Computed values

| formula | space group | system | functional | remark | result | measured |
|---|---|---|---|---|---|---|
| scandium lead boride (Sc3PbB) | Pm-3m | electrons | HSE06 with spin–orbit coupling | - | Seebeck coefficient at 900 K (doping 1e+18 per cm³) 36 μV/K; Seebeck coefficient at 900 K (doping 1e+19 per cm³) 35 μV/K; Seebeck coefficient at 900 K (doping 1e+20 per cm³) 27 μV/K; Seebeck coefficient at 900 K (doping 1e+21 per cm³) -42 μV/K | - |
| SiO2 | Pnma | - | DFT-PBEsol | - | calculated smallest direct gap 5.668 eV | SiO2 (P42/mnm): optical gap = 8.75 eV (single crystal, 290 K, optical absorption threshold) |
| scandium nitride (Sc8N7) | Fm-3m | - | DFT-r2SCAN | - | phonon-limited resistivity at 300 K 20.9 μΩ cm | - |
| tetragonal AuCsBr3 perovskite | I4/mmm | - | r²SCAN+rVV10 | - | bulk modulus 20 GPa | - |
| Ge7C | Amm2 | +1.6% biaxial strain in the (001) plane, other dimensions held | DFT-HSE06 | - | density of states within about 0.2 eV of the Fermi level 0.067 states/eV per atom; energy relative to the unstrained cell 6.071 meV/atom; mean in-plane stress, positive in tension 2.889 GPa | - |
| YSi(001)/Pd5B2(100) | - | - | r²SCAN+rVV10 | - | work of separation 3.20 J/m²; shortest distance across 2.30 Å; contact potential -1.25 eV | - |
| C14H19NO5 | P1 | - | r²SCAN+rVV10 shifted to the HSE06 gap | - | onset of direct absorption at 1 per μm 4.63 eV; calculated onset above band gap 0.01 eV; onset of direct absorption at 10 per μm 4.63 eV; direct absorption at 589 nm 0.00 per μm; efficiency of an ideal solar cell 0.5 μm thick by direct absorption 0.0 % | - |
| intermetallic Th7Ru3 | P6_3mc | 99Ru Mössbauer spectrum | DFT-r2SCAN | - | isomer shift against Ru metal (Ru) 0.21 mm/s; quadrupole coupling (Ru) 0.76 mm/s; field gradient Vzz (Ru) 9.79 ×10²¹ V/m²; field gradient's asymmetry (Ru) 0.95 | - |
| barium indium antimonide (BaIn2Sb2) | P6_3/mmc | - | r²SCAN+rVV10 | - | quadrupole coupling size (In) 163 MHz; highest NQR line (In) 27.1 MHz; field gradient Vzz (Sb) -13.2 ×10²¹ V/m²; field gradient's asymmetry (Sb) 0.00; quadrupole coupling size (Sb) 173 MHz; highest NQR line (Sb) 52.0 MHz | - |
| stibnite Sb2S3 | - | substitutional O impurity at the S site (OS), Wyck. 4c, x/a = 0.2, y/b = 0.25, z/c = 0.31 | r²SCAN+rVV10 with HSE06 band edges | - | transition level above valence band (0/-2) 1.62 eV; transition level below conduction band (0/-2) 0.20 eV | - |
| F-43m AgI(110) on I-42d CuInTe2(110) | - | - | DFT-HSE06 | not checked against measurements | valence offset (film less substrate) -0.88 eV; conduction offset (film less substrate) 0.56 eV | - |
| intermetallic Hf2ZrAl3 | Cmmm | in the Hf2ZrIn3 lattice | DFT (LDA) | - | density of states within about 0.2 eV of the Fermi level 0.827 states/eV per atom | - |
| indium gallium nitride (InGaN2) | I-42d | antisite N on the In sublattice (NIn) | DD-RSH-CAM | - | transition level above valence band (+2/+1) 0.59 eV; transition level below conduction band (+2/+1) 1.01 eV | - |
| BaCa2Al2Ge2 | Immm | - | DFT-r2SCAN | - | field gradient Vzz (Ba) -6.90 ×10²¹ V/m²; field gradient's asymmetry (Ba) 0.21; quadrupole coupling size (Ba) 39.4 MHz; highest NQR line (Ba) 19.8 MHz; field gradient Vzz (Ca) -1.02 ×10²¹ V/m²; field gradient's asymmetry (Ca) 0.45 | - |
| Sc2Te5O13 | P-1 | - | r²SCAN+rVV10 | - | hole mass (at 19° from c) 1.4 m_e; hole mass (at 30° from b) 3.4 m_e; hole mass (at 30° from the normal to the bc plane) 4.2 m_e | - |
| intermetallic Pt2CuAl | I4/mmm | - | DFT-HSE06 | - | density of states within about 0.2 eV of the Fermi level 0.180 states/eV per atom; mean Fermi velocity 12.35 10⁵ m/s; shear modulus (Hill average) 80.54 GPa; Young's modulus (Hill average) 214.2 GPa; elastic constant C11 296.5 GPa; elastic constant C12 163.7 GPa | - |